| Formula | Symmetry | System | expt. | Method | Result |
|---|---|---|---|---|---|
| CsWO₃F | Pmn2₁, No. 31 | - | - | r2SCAN meta-GGA | volume 16.8 Å³/atom |
| Cr3C | Pnma | - | - | r2SCAN meta-GGA | largest local moment 1.24 Bohr magnetons; Js 0.01 T; abs(P(EF)) 15 %; lowest energy among non-FM spin configurations, referenced to FM -9 meV per magnetic atom |
| TaC | P6₃mc, No. 186 | neutral point defect V_C (site 1 of 2), Ta-rich environment, 32 atoms per supercell | - | PET-MAD-S 1.6 (machine-learned potential) | defect formation enthalpy ΔHf 1.48 eV |
| BiSnO₂Br | I4mm, No. 107 | - | - | r2SCAN+rVV10 | volume 19.8 Å³/atom |
| Li₃Si | Cmmm, No. 65 | - | - | GGA-PBE | crystal density 1.29 g cm⁻³; decomposition energy (negative if stable) 47 meV per atom; E_coh per atom 2.56 eV per atom; DOS at EF 0.26 per eV per atom |
| RbCdIn6 | P4/mmm | - | - | r2SCAN+rVV10 | flat-surface absorptance averaged over the solar spectrum 31 %; −ε1/ε2 at 633 nm 0.43; reflectance R at λ = 633 nm 67 %; visible light transmittance of a film 10 nm thick 23 %; ΔR between polarizations at 633 nm 20 points; imaginary part of the interband dielectric function averaged over 800–2500 nm 50.9 |
| KIO₃ | R3, No. 146 | - | KIO3 (P1): volume = 17.78 Å³/atom (diffraction) | r2SCAN meta-GGA | volume 17.8 Å³/atom |
| Nb₃AuB₄ | P-6m2, No. 187 | - | - | r2SCAN meta-GGA | computed VBM–CBM gap 0.00 eV |